When CoNiSn4 (space group R-3m) is calculated with DFT-PBEsol, the formation enthalpy is -0.19 eV atom⁻¹.
We ran PBEsol+DMFT on Cr$_3$Au$_5$ (space group No. 65) ((001) plane strained biaxially by -1.5%) (remark: not the ground state) and found that its max. long-lived d moment (PM state) is 4.407 Bohr magnetons and its largest instantaneous d-shell moment m$_{inst}$ is 4.481 Bohr magnetons.
When the C40 chromium disilicide(10$\bar{1}$0) surface (outermost layer half a layer of Si, subsurface Si, from the bulk band edges) is calculated with DFT-r2SCAN, the surface ionization potential (IP) is 4.57 eV.
We ran DFT-HSE06 on ordered Mg$_{0.25}$Hg$_{0.75}$S (space group No. 12) and found that its calculated direct band gap is 1.778 eV.
When the C–C complex (CN–CN) in β-silicon nitride is calculated with DFT-HSE06, the (0/−2) defect level above the top of the valence band is 3.39 eV and the (0/−2) defect level below the bottom of the conduction band is 2.38 eV.
We ran DFT-HSE06 on pyrite-type ZnSe2 (space group Pa-3) and found that its calculated energy gap is 1.66 eV.
When ordered Hf$_{0.5}$Ti$_{2.5}$Te (space group No. 115) is calculated with r²SCAN+rVV10, the density is 7.75 g cm⁻³, the signed distance to the hull of all other phases (positive above) is 107 meV atom⁻¹, the cohesive energy (E$_{coh}$) is 4.87 eV atom⁻¹ and the density of states at the Fermi level is 1.19 per eV per atom.
Measurements on TiNiSn (F-43m) find a density of 7.14 g/cm³ (AgAsMg type, powder, X-ray density). When half-Heusler titanium nickel tin (space group No. 216) is calculated with DFT-r2SCAN, the E$_{hull}$ is 0.0 meV atom⁻¹, the cohesive energy (E$_{coh}$) is 4.78 eV atom⁻¹, the density is 7.27 g cm⁻³ and the ΔE$_f$ with SOC is -0.581 eV atom⁻¹.
When In$_2$Ga$_3$N$_4$Sb (space group No. 160) is calculated with DFT-PBEsol, the lowest q = 0 optical phonon frequency ν$_{opt}$ (minus sign if imaginary) is 26.83 1/cm.
We ran an estimate of Ce³⁺'s light (r²SCAN+U ΔSCF and a learned potential's force constants, scaled to measurement) on Li4Ca3Si2N6 (space group C2/m) and found that its estimated Ce³⁺ 5d→4f emission energy is 1.48 eV.
When LuRu4B4 (space group I41/acd) is calculated with DFT-r2SCAN, the average imaginary part of the interband relative permittivity (800–2500 nm) is 29.
We ran r²SCAN+rVV10 with HSE06 band edges on Cmc21 K2Se3(100) on Pnna GeAsSe(001) and found that its ΔE$_v$ (K$_2$Se$_3$ relative to GeAsSe) is 0.40 eV and its ΔE$_c$ (K$_2$Se$_3$ relative to GeAsSe) is -0.39 eV.
We ran r²SCAN+rVV10 on C$_{14}$H$_{12}$Cl$_2$N$_2$O (space group No. 2) and found that its 45 component of the elastic stiffness tensor in Voigt notation is 2.6 GPa, its 46 component of the elastic stiffness tensor in Voigt notation is 0.3 GPa and its 56 component of the elastic stiffness tensor in Voigt notation is 0.6 GPa.
When Ba2AuSe (space group Pmmn) (at 300 K) is calculated with r²SCAN+rVV10 (remark: metallic, and in good metals electrons carry most of the heat; the lattice part leaves out scattering by electrons, so may be too high), the lattice thermal conductivity κ$_L$ of an individual 100 nm crystallite along the a axis is 1.8 W/mK, the lattice thermal conductivity along the b axis within a single 100 nm grain is 2.6 W/mK and the c-axis lattice thermal conductivity of a single 100 nm grain is 1.6 W/mK.
When Ca4AgO5 (space group I4/m) is calculated with DFT-r2SCAN, the formation enthalpy is -2.58 eV atom⁻¹.
When AuSn$_2$Se$_4$ (space group No. 9) is calculated with r²SCAN+rVV10, the bare conduction-electron plasma energy E$_p$ is 2.60 eV, the lowest of the three principal unscreened plasma energies is 2.28 eV, the lowest plasmon energy is 16.24 eV, the solar energy absorption of an opaque layer is 64 %, the visible light transmission (VLT) through a 10 nm film is 49 % and the energy width ΔE of the hyperbolic window is 0.00 eV.
We ran r²SCAN+SOC on p-type carriers in monoclinic calcium carbide-III and found that its peak τ-scaled power factor σS²/τ at room temperature is 18 ×10¹⁰ W/(m K² s), its peak τ-scaled power factor σS²/τ at 600 K is 29 ×10¹⁰ W/(m K² s) and its peak τ-scaled power factor σS²/τ at 900 K is 33 ×10¹⁰ W/(m K² s).
When mobile electrons in ZrAsO$_4$ (space group No. 8) is calculated with HSE06+SOC, the Seebeck coefficient S at room temperature and doping concentration 1e+18 cm⁻³ is -605 μV K⁻¹, the Seebeck coefficient S at room temperature and doping concentration 1e+19 cm⁻³ is -408 μV K⁻¹, the Seebeck coefficient S at room temperature and doping concentration 1e+20 cm⁻³ is -221 μV K⁻¹ and the Seebeck coefficient S at room temperature and doping concentration 1e+21 cm⁻³ is -82 μV K⁻¹.
When C$_7$H$_8$ClCuN$_3$O$_2$ (space group No. 2) is calculated with r²SCAN+rVV10, the mean atoms-in-molecules (AIM) charge on Cu is 1.12 e, the mean atoms-in-molecules (AIM) charge on C is 0.67 e, the mean atoms-in-molecules (AIM) charge on O is -1.25 e, the mean atoms-in-molecules (AIM) charge on N is -1.30 e, the mean atoms-in-molecules (AIM) charge on H is 0.15 e and the mean atoms-in-molecules (AIM) charge on Cl is -0.65 e.
When the indium monoselenide(221) surface (space group No. 84) is calculated with r²SCAN+rVV10, the surface energy per unit area is 0.50 J/m^2.
When BaCa2Ge3O9 (space group P-1) is calculated with DFT-r2SCAN, the static relative permittivity is 11.1.
Experimentally, C10H8 (P21/c) has a band gap of 5.0 eV (lower end of the quoted range of measured gaps). When naphthalene (C$_{10}$H$_8$) is calculated with rVV10, the calculated direct band gap is 3.024 eV.
When Ti$_4$InAs$_3$ (space group No. 194) is calculated with DFT-r2SCAN, the K$_0$ is 108 GPa.
When Cd$_3$Hg$_2$S$_4$Te (space group No. 44) is calculated with HISS+SOC, the calculated direct band gap is 0.923 eV.
When GaSH (space group No. 38) (in the GaSF lattice) is calculated with HSE06+D3, the calculated energy gap is 3.09 eV.
We ran r²SCAN+rVV10 on BaP5 (space group P21/m) and found that its bare conduction-electron plasma energy E$_p$ is 1.90 eV, its lowest of the three principal unscreened plasma energies is 0.93 eV, its lowest plasmon energy is 14.23 eV, its solar energy absorption of an opaque layer is 72 %, its visible light transmission (VLT) through a 10 nm film is 57 % and its energy width ΔE of the hyperbolic window is 0.23 eV.
We ran DFT-r2SCAN on ScSeS (space group No. 2) and found that its constant-volume specific heat capacity at 298 K is 0.443 J/g·K.
We ran DFT-r2SCAN on Ac2AgIn3 (space group Cm) and found that its product of resistivity and electron mean free path along the least favourable axis is 40.6 ×10⁻¹⁶ Ω m².
When amorphous 86.4SiO$_2$–13.6La$_2$O$_3$ (mol%) is calculated with r²SCAN+rVV10 (remark: a learned potential made the glass), the vibrational specific heat (harmonic, T = 100 K) is 0.224 J/g·K, the vibrational specific heat (harmonic, T = 150 K) is 0.331 J/g·K, the vibrational specific heat (harmonic, T = 200 K) is 0.417 J/g·K, the vibrational specific heat (harmonic, T = 250 K) is 0.488 J/g·K, the vibrational specific heat (harmonic, T = 300 K) is 0.546 J/g·K and the vibrational specific heat (harmonic, T = 400 K) is 0.633 J/g·K.
When YAuGe (space group No. 189) is calculated with DFT-r2SCAN, the shear modulus G is 51.7 GPa, the Young's modulus of elasticity is 133 GPa, the Poisson's ratio (μ) is 0.28, the density is 9.72 g cm⁻³, the incompressibility K is 101 GPa and the universal anisotropic index is 0.10.
We ran DFT-r2SCAN on Ti$_2$NiGa (space group No. 123) and found that its average imaginary part of the interband relative permittivity (800–2500 nm) is 33.
We ran DFT-HSE06 on W$_3$Se$_2$S$_4$ (space group No. 164) and found that its calculated minimum direct band gap is 1.31 eV.